DFT results

HSE06 predicts that In<sub>2</sub>AlP<sub>2</sub>As (I-4m2) (at a pressure of 1 GPa) has a calculated band gap of 1.82 eV.
HSE06 predicts that Ca<sub>3</sub>LaFe<sub>4</sub>O<sub>12</sub> (Pm) has a calculated band gap of 0.40 eV.
HSE06 predicts that ZnNi<sub>2</sub>Se<sub>3</sub> (P-3m1) has a calculated band gap of 0.00 eV.
DD-r2SCANH+SOC predicts that Y<sub>3</sub>GaO<sub>6</sub> (Cmc2<sub>1</sub>) (at a pressure of 8 GPa) has a calculated band gap of 6.84 eV. In the lab, Y3GaO6 (Cmc21) at ambient pressure shows a band gap of 5.49 eV (powder, UV-visible absorption).
HSE06 predicts that AgIr<sub>5</sub>S<sub>8</sub> (F-43m) has a calculated band gap of 0.00 eV.
HSE06 with spin-orbit coupling predicts that alpha-NaFeO2-type potassium bismuth disulfide has a calculated band gap of 1.55 eV. Measurements on KBiS2 (R-3m) find a band gap of 1.55 eV (powder, diffuse reflectance).
HSE06 gives CdAmTiSbO7 (Imma) a calculated band gap of 2.54 eV.
r2SCAN gives CaScCu<sub>2</sub>Pb<sub>2</sub> (P-3m1) (+1.5% (0001) biaxial strain, out-of-plane dimension fixed) a calculated band gap of 0.00 eV.
LDA gives In<sub>3</sub>GaAs<sub>2</sub>Sb<sub>2</sub> (Pmm2) (under uniaxial strain of +0.5% in the [010] direction) a calculated band gap of 0.00 eV.
HSE06 gives Hg<sub>2</sub>BrCl (I4mm) a calculated band gap of 2.99 eV.
HSE06 predicts that monoclinic Sr2CoMoO6 (C2/m) has a calculated band gap of 2.52 eV.
HSE06 gives C13H10O4 (P-1) a calculated band gap of 2.86 eV.
rev-vdW-DF2 predicts that SnZrS2Te2 (Cm) has a calculated band gap of 0.00 eV.
DD-r2SCANH predicts that MgCd<sub>4</sub>S<sub>2</sub>Se<sub>3</sub> (R3m) (at the lattice parameters of MgZn<sub>4</sub>S<sub>2</sub>Se<sub>3</sub>) has a calculated band gap of 2.47 eV.
HSE06 predicts that Be<sub>2</sub>Ga<sub>4</sub>Sn<sub>2</sub>SiO<sub>14</sub> (P1) has a calculated band gap of 4.46 eV.
HSE06 gives RhAuZn (P6<sub>3</sub>/mmc) a calculated band gap of 0.00 eV.
HSEsol predicts that MgSc2Te4 (Fd-3m) has a calculated band gap of 1.05 eV.
HSE06+D3 gives PbBrI (R-3m) (-2% equibiaxial strain in (0001)) a calculated band gap of 2.77 eV.
r2SCANh predicts that wolframite indium orthotantalate (P2/c) has a calculated band gap of 5.18 eV.
HSE06 gives MgHgZn<sub>2</sub>Se<sub>4</sub> (I-42m) a calculated band gap of 1.98 eV.
HSE06 gives HgUO<sub>4</sub> (Cmmm) a calculated band gap of 3.47 eV.
HISS gives SrAg<sub>2</sub>Te<sub>2</sub>(10-11) surface (P-3m1) (3.5-Å-thick slab) a calculated band gap of 2.09 eV.
HSE06 predicts that Hg<sub>3</sub>SnTe<sub>2</sub>Cl<sub>6</sub> (C2/m) has a calculated band gap of 2.66 eV.
r2SCAN gives a (10-10) film of Sr<sub>2</sub>Ag<sub>6</sub>Sn (film thickness ~10 Å, plane indexed on the ordered lattice, Li replacing the outermost Ag atoms) a calculated band gap of 0.00 eV.